Computed values

formula	symmetry	case	functional	remark	result	observed
(101̄0) hexagonal Hf₄NbN₅ surface	P6̄m2	slab: large	RPBE	-	adsorption energy of H by RPBE -0.95 eV; adsorption energy of S by RPBE -2.87 eV; adsorption energy of H less that of S by RPBE 1.92 eV	-
monoclinic RbPO₃ (rubidium metaphosphate)	P2₁/c	-	r2SCAN shifted to the HSE06 gap	-	refractive index at 589 nm (along b) 1.54; refractive index at 589 nm (at 54° from a) 1.54; refractive index at 589 nm (at 31° from c) 1.56	-
SrZrO₃ (100) [Pm3̄m] grown on TiO₂ (100) [P4₂/mnm]	-	-	r2SCAN+rVV10	-	work of separation 1.46 J/m²; shortest distance across 1.84 Å; interface dipole -2.80 eV	-
MnFe2Al3	P4/mmm	-	PBEsol	-	lowest optical phonon at the zone centre (negative if imaginary) 173.4 cm⁻¹	-
(101̄0) hexagonal ScAgSn surface	P6₃mc	7.9 Å thick film	r²SCAN	-	work function 4.45 eV	-
TiSi2-type RuAl₂	-	external pressure of 4 GPa	revTPSS	-	volume 13.5 Å³/atom	-
CaIrAs	P213	-	r²SCAN	-	calculated band gap with spin-orbit coupling 0.00 eV	-
tetragonal Rb₂Yb₂SbP	P4mm	-	r2SCAN+rVV10	-	energy above hull 103 meV/atom; cohesive energy 3.01 eV/atom; density 5.23 g/cm³; formation energy with spin-orbit coupling -0.907 eV/atom	-
hexagonal Ca₂Cu₃Al	P6₃/mmc	-	r²SCAN	metallic, and in good metals electrons carry most of the heat	bulk over shear modulus 1.88; longitudinal sound speed 4.97 km/s; transverse sound speed 2.77 km/s; mean sound speed 3.09 km/s; Debye temperature 351 K; minimum lattice thermal conductivity 0.85 W/(m K)	-
crystalline Nb₃TiN₄ gate electrode on HfO₂, interfacial oxygen 4.5 nm⁻²	-	-	r2SCAN with HSE06 band edges	a learned potential made the glass; doubtful	hole barrier 3.027 eV	-
HgIn4P4S	R3m	holes	r2SCAN+SOC	The undoped crystal's own electrons and holes change the coefficient by 10 μV/K or more up to 10¹⁸ per cm³ at 900 K, and the second set's often at heavier doping and lower temperature too. Those values hang on the gap, and on giving electrons and holes the same relaxation time. r2SCAN usually makes a gap too narrow. HSE06 gives these bands a gap of 1.16 eV	highest power factor over relaxation time (with a coefficient of at least 100 microvolt per K, 300 K) 5.4 ×10¹⁰ W/(m K² s)	-
Rb2TaCl6	I4/mmm	-	HSE06	-	calculated least direct gap 1.37 eV	-
triclinic K₂GeSe₃	P1̄	point defect Sb_{Ge}, optimal growth conditions for forming the defect	r2SCAN+rVV10 with HSE06 band edges	-	formation energy with Fermi level in mid gap 0.81 eV	-
amorphous Al78Si22 oxynitride with 50% N	-	-	r2SCAN+rVV10	a learned potential made the glass	density 3.10 g/cm³	-
monoclinic BiAsSe₃	P2₁/m	-	r2SCAN+rVV10	elastically unstable	elastic constant (C44) -9.5 GPa; elastic constant (C55) 6.2 GPa; elastic constant (C66) 3.6 GPa; elastic constant (C15) -5.2 GPa; elastic constant (C25) -3.1 GPa; elastic constant (C35) 4.6 GPa	-
trigonal Ti₂Re	P3̄m1	-	r²SCAN	-	net moment 0.00 μB/atom	-
Cu2NiF9	C2	-	r2SCAN+U and PBEsol+U	-	highest polar longitudinal frequency 646 cm-1	-
triclinic MgFeV(P₂O₇)₂	P1	-	HSE06	-	sizes of the largest moments within atomic spheres (Fe) 4.04 μB; sizes of the largest moments within atomic spheres (V) 1.51 μB; sizes of the largest moments within atomic spheres (O) 0.10 μB	-
monoclinic Pd₈CuAg₂	C2/m	-	r²SCAN	-	mean Bader charge (Pd) -0.07 e; mean Bader charge (Cu) 0.31 e; mean Bader charge (Ag) 0.13 e	-
BaRhIrSn2	I-4m2	-	SCAN	doubtful: it includes the strain energy of another functional's geometry	energy of formation -0.59 eV/atom	-
trigonal CaEuCu₂Sb₂	P3̄m1	-	HSE06	-	calculated band gap 0.00 eV	-
thortveitite-type indium disilicate	-	point defect Si_{In}, optimal growth conditions for forming the defect	r2SCAN with HSE06 band edges	further charges may be stable	formation energy with Fermi level at valence band top (charge 0) 3.27 eV	-
B2 HfRu	Pm3̄m	-	rev-vdW-DF2	-	lattice constant a 3.224 Å	a = 3.233 Å (diffraction)
CaCdGe2As4	P1	-	HSE06	-	mean electron mass 0.12 m_e	-
orthorhombic silicon disulfide	-	under uniaxial strain of -2.25% in the [010] direction, other dimensions fixed	r2SCAN+D4	-	calculated smallest direct gap 3.468 eV	-
KNdTe₂ (101̄4) [R3̄m] grown on BaCl₂ (100) [Pnma]	-	-	r2SCAN+rVV10	-	work of separation 0.706 J/m²; shortest distance across 2.75 Å; interface dipole -0.541 eV	-
monoclinic RbLiNpBr₅	C2/c	-	r2SCAN+U	-	mean Bader charge (Rb) 0.88 e; mean Bader charge (Li) 0.90 e; mean Bader charge (Np) 2.01 e; mean Bader charge (Br) -0.76 e	-
La2RhZn3	Pmm2	-	r²SCAN	-	states at the Fermi level 0.73 per eV per atom	-
monoclinic Ba₃Rh	C2/m	-	r2SCAN+rVV10	-	calculated band gap 0.00 eV	-
monoclinic BiInBr₄	C2/c	-	r2SCAN+rVV10	-	nearest neighbours (Bi–Br) 2.78 Å; nearest neighbours (In–Br) 3.14 Å	-
Sr3TbRhO6	R-3c	-	r²SCAN	-	mean on site force constant (Sr) 118 N/m; mean on site force constant (Tb) 298 N/m; mean on site force constant (Rh) 484 N/m; mean on site force constant (O) 156 N/m	-
orthorhombic SrYCuS₃	Pnma	-	r²SCAN	-	mean phonon frequency (Sr) 107 cm-1; mean phonon frequency (Y) 151 cm-1; mean phonon frequency (Cu) 120 cm-1; mean phonon frequency (S) 235 cm-1	-